First-principles data

trigonal ordered Hf₀.₇₅Zr₀.₂₅Se₂ [#164] by DD-r2SCANH -> computed smallest direct gap 1.918 eV
GaAl4As5 [I-4m2], on the lattice of GaAl4P5 by HLE16 -> computed smallest direct gap 2.408 eV
tetragonal Br4 Hg1 Li2 [#121], pressurized to 0.5 GPa by r2SCAN -> computed smallest direct gap 2.846 eV
trigonal Hf1 Pt2 S2 Se4 [#156], (0001)-plane biaxial strain: -2.4%, cell clamped out of plane by HSE06+D3 -> computed smallest direct gap 1.616 eV, energy relative to the unstrained cell 16.69 meV/atom, mean in-plane stress, positive in tension -5.208 GPa
orthorhombic Ag2 Ge1 S1 Te2 [#36] by GW (G0W0 from r2SCAN) -> computed smallest direct gap 0.825 eV
trigonal Al6 As4 P1 Sb1 [#156] by HSE06 -> computed smallest direct gap 1.264 eV, hole mass (harmonic mean over directions) 0.290 m_e
cubic Au1 K3 O1 [#221] by PBEsol -> computed smallest direct gap 0.540 eV
tetragonal Mg1 Se4 Si1 Tl2 [#121], (001)-plane biaxial strain: +2%, cell clamped out of plane by PBEsol -> computed smallest direct gap 0.595 eV
rhombohedral Ca1 La2 O6 Zr1 [#146] by PBEsol -> computed smallest direct gap 4.473 eV
tetragonal Al1 Ga2 N4 Sc1 [#111], -2.4% (100) biaxial strain by PBEsol -> computed smallest direct gap 2.924 eV
monoclinic C₈H₆Se₂ [#14], pressurized to 1.5 GPa by HISS -> computed smallest direct gap 3.424 eV
cubic perovskite PbHfO₃ by LDA (VWN) -> computed smallest direct gap 2.373 eV [experiment: PbHfO3 (perovskite, Pbam): band gap 3.4 eV (optical measurement)]
BrF5 [Cmc21], at 1.5 GPa by TM -> computed smallest direct gap 3.854 eV
monoclinic C₄H₁₀Se [#4] by r2SCAN+D3(BJ) -> computed smallest direct gap 3.970 eV
rhombohedral Hg3 Te7 Zn4 [#160] by GW (G0W0 from r2SCAN) -> computed smallest direct gap 0.788 eV
monoclinic Ni1 S4 Zr2 [#8], uniaxial [010] strain of -4.5%, laterally clamped by HSE06 -> computed smallest direct gap 0.449 eV
orthorhombic C₂H₆Cl₅SeTa [#36], pressurized to 1 GPa by r2SCAN+D3(BJ) -> computed smallest direct gap 2.448 eV
WMoSSe3 [Pmc21] by HSE12+SOC -> computed smallest direct gap 1.870 eV
monoclinic In2 K2 S3 Te1 [#5], (010)-plane biaxial strain: +2%, cell clamped out of plane by HSE06 -> computed smallest direct gap 2.700 eV, energy relative to the unstrained cell 3.993 meV/atom, mean in-plane stress, positive in tension 1.007 GPa
tetragonal Mg2 N2 Zn1 [#139], -2.4% (100) biaxial strain by r2SCAN0 -> computed smallest direct gap 2.170 eV
triclinic NbS₃, +1.5% [100]/[010] shear strain by HSE06+D3 -> computed smallest direct gap 1.484 eV, energy relative to the unstrained cell 0.482 meV/atom, shear stress 0.542 GPa [experiment: unstrained NbS3 (type II, P21/m): band gap 0.38 eV (Peierls (CDW) gap 2Δ, below the Peierls transition, resistivity)]
Li2Ba2BiSb [Imma], +2% biaxial strain in the (001) plane, other dimensions held by GW (G0W0 from r2SCAN) -> computed smallest direct gap 0.986 eV
tetragonal Hf1 O4 Si1 [#141], ε_[110] = -3%, uniaxial by HSE06 -> computed smallest direct gap 7.620 eV
orthorhombic Ba2 Bi2 Cd1 [#36] by sX-LDA -> computed smallest direct gap 0.190 eV
K2Na2PoS [P4/nmm] by DD-RSH-CAM -> computed smallest direct gap 2.722 eV
rhombohedral Ag2 Cs1 F6 Rh1 [#148], ε_[112̄0] = -0.8%, uniaxial by HSE12s+SOC -> computed smallest direct gap 4.598 eV
trigonal Br1 Ca2 Cl1 H2 O2 [#156] by DSH -> computed smallest direct gap 7.397 eV
monoclinic Cl4 Na1 O1 Ta1 [#5] by DD-RSH-CAM -> computed smallest direct gap 5.317 eV
orthorhombic Ga1 O4 V1 [#63], ε_[100] = +0.75%, uniaxial by HSE06 -> computed smallest direct gap 4.936 eV, energy relative to the unstrained cell 0.420 meV/atom, uniaxial stress, positive in tension 1.618 GPa
rhombohedral At1 Ca2 O6 Rb1 [#148], lattice parameters set to RbSr₂O₆At values by HISS+SOC -> computed smallest direct gap 4.074 eV
monoclinic Al2 B2 Ga1 P5 [#8], ε_[010] = +4.5%, uniaxial by DSH -> computed smallest direct gap 1.538 eV
wurtzite BP [#186] by LDA -> computed smallest direct gap 2.767 eV [experiment: BP (F-43m): smallest direct gap 4.25 eV (film, photo- and electroreflectance)]